Computed values

ScRuIrGa (Pmmm) by r²SCAN -> dip position in the reflection spectrum 720 nm, reflectance R(λ$_{dip}$) 41 %
Ba1 Cu1 Se4 Sn2 (Cmcm) by r²SCAN+rVV10 -> plasma energy 2.27 eV, Fermi-surface rms average of v$_F$ 4.19 ×10⁵ m/s, figure of merit ρ$_{0λ}$ 41.6 ×10⁻¹⁶ Ω m², minimum plasma frequency 1.95 eV, ħω_p (max) 2.81 eV, ρ$_{0λ}$ along the best axis 26.9 ×10⁻¹⁶ Ω m²
As1 O4 Y1 (P2$_1$/c) by r²SCAN -> mean Y Bader volume 12.4 Å3, mean As Bader volume 7.4 Å3, mean O Bader volume 13.6 Å3
Ge2 V3 W3 (10$\bar{1}$0) (R32), slab thickness = 9.8 Å by GGA-PBEsol -> surface formation energy 2.91 J/m^2
Cu1 La1 Si1 (P$\bar{6}$m2) by HSE -> near-Fermi-level density of states (DOS, window half-width ≈ 0.2 eV) 0.512 states/eV per atom, mean Fermi velocity ⟨v$_F$⟩ 2.850 10⁵ m/s
Al1 Cd4 P1 Te4 (P2$_1$) by r²SCAN+rVV10 -> calculated min. direct gap 1.39 eV
Ge1 S1 Se1 (P2$_1$/c), Al substituting for Ge, in the growth limit that most favours this defect by r²SCAN+rVV10 with HSE06 band edges (remark: further charges may be stable) -> defect formation energy of the 0 charge state for E$_F$ at the valence band edge 1.15 eV, defect formation energy of the -1 charge state for E$_F$ at the valence band edge 1.91 eV
Ag1 In1 O8 S2 (R$\bar{3}$) by r²SCAN -> distance to the convex hull 14 meV atom⁻¹, cohesive energy 4.23 eV atom⁻¹, D$_{calc}$ 4.67 g/cm^3
Hf1 O9 Sr3 V2 (C2) by r²SCAN+U -> EFG V$_{zz}$ (Hf) -4.25 ×10²¹ V/m², Hf quadrupolar asymmetry parameter η$_Q$ 0.92, modulus of the hafnium nuclear quadrupole coupling e²Qq/h 346 MHz, frequency of the uppermost Hf NQR line 67.5 MHz, EFG V$_{zz}$ (V) 3.12 ×10²¹ V/m², V quadrupolar asymmetry parameter η$_Q$ 0.92
Mo1 Na3 O6 Sr2 (C2/m) by r²SCAN+U -> distance to the convex hull 43 meV atom⁻¹, D$_{calc}$ 4.26 g/cm^3
Ag2 Hf1 S3 (C2/m) by r²SCAN -> average volume per atom 19.9 Å^3/atom [expt.: Ag2 Hf1 S3 (Cmce): volume 20.21 Å³/atom (diffraction)]
KCd2GaO4 (I-42m) by r²SCAN -> Ga–O nearest-neighbor distance 1.85 Å, Cd–O nearest-neighbor distance 2.21 Å, K–O nearest-neighbor distance 2.65 Å